| Compound | Symmetry | System | Functional | Remark | Result | lab value |
|---|---|---|---|---|---|---|
| L12 Ni<sub>3</sub>Si | - | - | PET-MAD-S 1.6 (machine-learned potential) | - | minimum optical phonon frequency ω<sub>min</sub> at the Γ point (imaginary modes negative) 209.6 1/cm | - |
| IIn | #63 | at 1 GPa | DFT (PBEsol) | - | electron band mass 0.16 m_e | - |
| BaNi2MnO6 | P312 | - | r2SCAN meta-GGA | - | largest local moment 2.52 μB; magnetisation μ<sub>0M</sub> 0.00 T; min(E<sub>non</sub>-FM) − E<sub>FM</sub> -15.5 meV per magnetic atom | - |
| AlGaP<sub>2</sub> | #160 | - | PBE+D3(BJ) | - | volume per atom 21 Å³ per atom | - |
| Cs<sub>2</sub>I<sub>6</sub>Ni | #225 | - | HSE06 hybrid DFT | - | calculated energy band gap 0.3 eV | - |
| LiP<sub>4</sub>Rh<sub>6</sub> | #187 | - | anisotropic Eliashberg theory in PBEsol | - | superconducting transition temperature from anisotropic Eliashberg theory 0.8 K | - |
| L12 LaSn<sub>3</sub> | #221 | - | rev-vdW-DF2 | - | ΔE<sub>f</sub> -0.5 eV atom⁻¹ | formation enthalpy = -60.6 kcal/mol (AuCu3 type) |
| CsF<sub>3</sub>Zn | #194 | - | r2SCAN meta-GGA | - | static dielectric constant 10 | - |
| Lu2Ir2Te | R-3m | - | r2SCAN meta-GGA | - | root mean square Fermi velocity 3.58 10⁵ m/s; ratio of the second-smallest to the smallest plasma frequency 1.0 | - |
| F<sub>3</sub>V | #167 | - | r2SCAN+U+rVV10 | - | largest local moment 1.55 μB; magnetisation μ<sub>0M</sub> 0.49 T; min(E<sub>non</sub>-FM) − E<sub>FM</sub> 1 meV per magnetic atom | - |
| Te<sub>4</sub>Ti<sub>5</sub> | #87 | - | r2SCAN+rVV10 | - | net magnetic moment μ 0.0 μ_B/atom | - |
| ErIrSn | #189 | - | PBEsol, harmonic | - | highest phonon frequency calculated with PBEsol 200 1/cm; PBEsol minimum phonon frequency ω<sub>min</sub> (negative if imaginary, otherwise set to 0) 0 1/cm; lowest non-acoustic phonon frequency at Γ using the PBEsol functional (negative values denote imaginary modes) 84 1/cm; mean vibration frequency ⟨ω⟩ of tin atoms with the PBEsol functional 143 1/cm; Sn RMS thermal displacement per Cartesian direction at 298 K from PBEsol 0.073 angstrom; Sn RMS thermal displacement per Cartesian direction at 0 K from PBEsol 0.0338 angstrom | - |
| rock-salt SSc | #225 | +2.4% uniaxial strain along [001] | r2SCAN meta-GGA | - | electronic DOS in a window of about ±0.2 eV centered on the Fermi energy 0.530 states/eV per atom; average v<sub>F</sub> 7.186 10⁵ m/s; ħω_p (directional average) 6.605 eV; bare in-plane plasma frequency ω<sub>p</sub>,ab 6.699 eV; Drude plasma energy ħω_p along the c axis 6.410 eV; orientation-averaged ρλ product 8.726 10⁻¹⁶ Ω m² | - |
| Cr<sub>8</sub>O<sub>21</sub> | #2 | - | r2SCAN+U | - | calculated direct gap E<sub>g</sub>^dir 1.56 eV | - |
| scheelite SrWO4 | I41/a | (001) surface, 11.8 Å film | optB86b-vdW | - | calculated lowest direct bandgap 4.270 eV | - |
| AsLiNiO<sub>4</sub> | #74 | - | r2SCAN+U | - | ΔE<sub>f</sub> -1.7 eV atom⁻¹ | - |
| Na<sub>2</sub>P<sub>2</sub>Si | #72 | temperature: 300 | Boltzmann equation in PET-MAD, on a structure that the potential relaxed and DFT didn't | - | orientationally averaged κ<sub>ph</sub> at room temperature from the BTE with MLIP force constants 2.01 W/m·K; κ<sub>L</sub> along the highest-κ<sub>L</sub> direction (BTE, MLIP, 300 K) 2.88 W/m·K; smallest eigenvalue of κ<sub>lat</sub> (ML potential, phonon BTE, T = 300 K) 1.50 W/m·K; κ<sub>ph</sub> anisotropy ratio (max/min, 300 K, MLFF + BTE) 1.92; isotopically pure mean κ<sub>L</sub> at room temperature (MLIP, BTE) 2.03 W/m·K; average phonon linewidth as a percentage of frequency at room temperature from a BTE calculation with a machine learning potential (MLP) 4.4 % | - |
| 2H delafossite CuInO<sub>2</sub> | - | - | PET-MAD, quasi-harmonic to first order (on a structure that the potential relaxed and DFT didn't) | - | mean linear thermal expansivity at room temperature calculated with a machine-learned force field (MLFF) 4.0 ×10⁻⁶ K⁻¹; mean α<sub>L</sub> (ML potential, 300–1000 K) 5.4 ×10⁻⁶ K⁻¹; thermodynamic Grüneisen parameter at room temperature computed with a machine-learned interatomic potential 0.60; α<sub>a</sub>(300 K) from a machine-learned interatomic potential 3.4 ×10⁻⁶ K⁻¹; linear thermal expansion coefficient along the b axis at room temperature from a machine-learned potential 3.4 ×10⁻⁶ K⁻¹; α<sub>c</sub> (300 K, MLIP) 5.2 ×10⁻⁶ K⁻¹ | - |
| B2 ClCs | - | - | DFT (PBEsol) | without LO-TO splitting | highest-frequency Γ mode without LO–TO splitting 94 1/cm | ClCs (Pm-3m): highest zone-centre phonon = 101 cm⁻¹ (film, far-infrared transmission) |
| AsTi | #194 | - | DFT (PBEsol) | - | resistivity of a square wire of width 8 nm at room temperature 53.6 uOhm cm | - |
| Na7Mn2Cl8F3 | Cmcm | - | r2SCAN+U | - | net magnetic moment μ 0.0 μ_B/atom | - |
| Cl<sub>6</sub>KNi<sub>2</sub>Tl | #225 | transition: Néel | r2SCAN+rVV10 fit to orders, Monte Carlo | - | Néel point from a spin-model fit to magnetic orders 584 K | - |
| WMo5N6 | C2/m | +2% uniaxial strain along [001] | DFT (PBEsol) | - | volume per atom 10 Å³ per atom | - |
| Cs3GaTe3 | P-62m | - | HSE06 hybrid DFT | - | calculated direct gap E<sub>g</sub>^dir 2.83 eV | - |